Calculated properties

hexagonal MnPdGa [P63/mmc] | r2SCAN | volume: 14.9 Å³ per atom
CaOCl [C2/m] | r²SCAN+D3(BJ) | volume: 19.2 Å³ per atom
orthorhombic In2AlGaNSb3 [Pmm2] | rMS-RPBEl | volume: 26.9 Å³ per atom
tetragonal ordered Mg1.5Zn0.5Au [P4/mmm] | r2SCAN | volume: 17.4 Å³ per atom
cubic Th2S3F2 [Ia-3d] | r2SCAN | volume: 21.0 Å³ per atom
monoclinic AuAs2 [C2/c] | r2SCAN | volume: 21.9 Å³ per atom
rhombohedral barium metasilicate [R-3m] | r2SCAN | volume: 11.8 Å³ per atom
triclinic Na2TlVCl6 [P1] | r²SCAN+U+rVV10 | volume: 25.4 Å³ per atom
rhombohedral PdPt2Si4 [R-3m], -0.8% biaxial strain in the (0001) plane | PBEsol | volume: 15.6 Å³ per atom
dirhodium trioxide(II) | r2SCAN | volume: 10.2 Å³ per atom
rhombohedral ScGaCr2O6 [R3] | r²SCAN+U | volume: 10.2 Å³ per atom
trigonal ordered HfSe1.8Te0.2 [P3m1], +1% biaxial strain in the (0001) plane | r²SCAN+D3(BJ) | volume: 26.0 Å³ per atom
rhombohedral Fe7O12 [R3] | r2SCAN | volume: 10.2 Å³ per atom
tetragonal disilver chromate [I-42m] | r2SCAN | volume: 17.1 Å³ per atom [observed: Ag2CrO4 (Pnma): volume 13.99 Å³/atom (diffraction)]
tetragonal CaNb2Ga4 [I4/mmm] | r2SCAN | volume: 18.2 Å³ per atom
trigonal ordered In0.5Ga0.5P0.25Sb0.75 [P3m1], -0.8% uniaxial strain along [0001] | r²SCAN+rVV10 | volume: 29.2 Å³ per atom